orthorhombic CrMnLaSr3O8 (space group #38) by r²SCAN -> mean Mn spin magnetic moment including the spin polarization it induces 2.89 Bohr magnetons, mean Cr spin magnetic moment including the spin polarization it induces 2.9 Bohr magnetons
BaBiO(BO3) (space group C2/m) by r²SCAN -> electric field gradient V_zz at Ba -2.97 ×10²¹ V/m², Ba quadrupolar asymmetry parameter η_Q 0.74, size of the Ba NMR quadrupolar coupling C_Q 16.9 MHz, highest zero-field quadrupole resonance frequency of the Ba nuclei 9.22 MHz, electric field gradient V_zz at Bi -86.8 ×10²¹ V/m², Bi quadrupolar asymmetry parameter η_Q 0.39
tetragonal Ir6RuFe (space group #123) by r²SCAN (remark: metallic, and in good metals electrons carry most of the heat) -> K/G 1.61, longitudinal wave speed c_L 5.60 km s⁻¹, S-wave velocity V_S 3.27 km s⁻¹, average elastic wave velocity v_m 3.62 km s⁻¹, T_D 448 K, minimum phonon thermal conductivity 1.2 W/m·K
tetragonal AgPt6Zr (space group #123) by EAM (force field) -> C44 41.65 GPa, Poisson's ratio from the Hill-averaged bulk and shear moduli 0.425, aggregate compressional wave velocity V_P 3.596 km s⁻¹, isotropic aggregate V_S 1.299 km s⁻¹, θ_D^el 173.9 K
orthorhombic MoNbGe2Si2 (space group #38) by PBEsol -> B_0 183 GPa
triclinic ferrous dititanate (FeTi2O5) (space group #2), point defect S_{O} (next to 2 Fe and 2 Ti), substitution level 1/20 by PBEsol (remark: doubtful: it relaxed to a cell whose proportions differ from the given one's by over 8%) -> total spin magnetic moment of the cell 0.000 Bohr magnetons, largest on-site spin moment 3.334 Bohr magnetons
triclinic K2ZnCr4O14·2H2O (space group #2) by r²SCAN -> atomic volume 13.4 Å³/atom [measured: volume = 13.58 Å³/atom (diffraction)]
cubic antiperovskite Ca3GeO (space group #221), -0.75% uniaxial strain parallel to [001] by PET-OMat-S (machine-learned potential) -> energy difference ΔE with respect to the unstrained lattice 0.452 meV/atom, σ (uniaxial, tension positive) -0.888 GPa
TaNb2MoS8 (space group Pmm2), -0.5% uniaxial strain along [100] by GFN1-xTB (tight binding) (remark: doubtful: this method may have relaxed the cell to another structure than the given one) -> atomic volume 16.7 Å³/atom
Ca4Ag3F12 (space group Im-3) by r²SCAN -> C11 112 GPa, C12 49.4 GPa, C44 16.3 GPa
monoclinic CoSbTe (space group #10) by Meep, on r²SCAN+rVV10 -> wire-grid PER at 248 nm 25.5 dB, wire grid polarizer transmission (248 nm) 50 %
tetragonal Pd2PrSi2 (space group #139), (1 0 1)-oriented surface, terminated by Pd over Si by r²SCAN -> WF 4.88 eV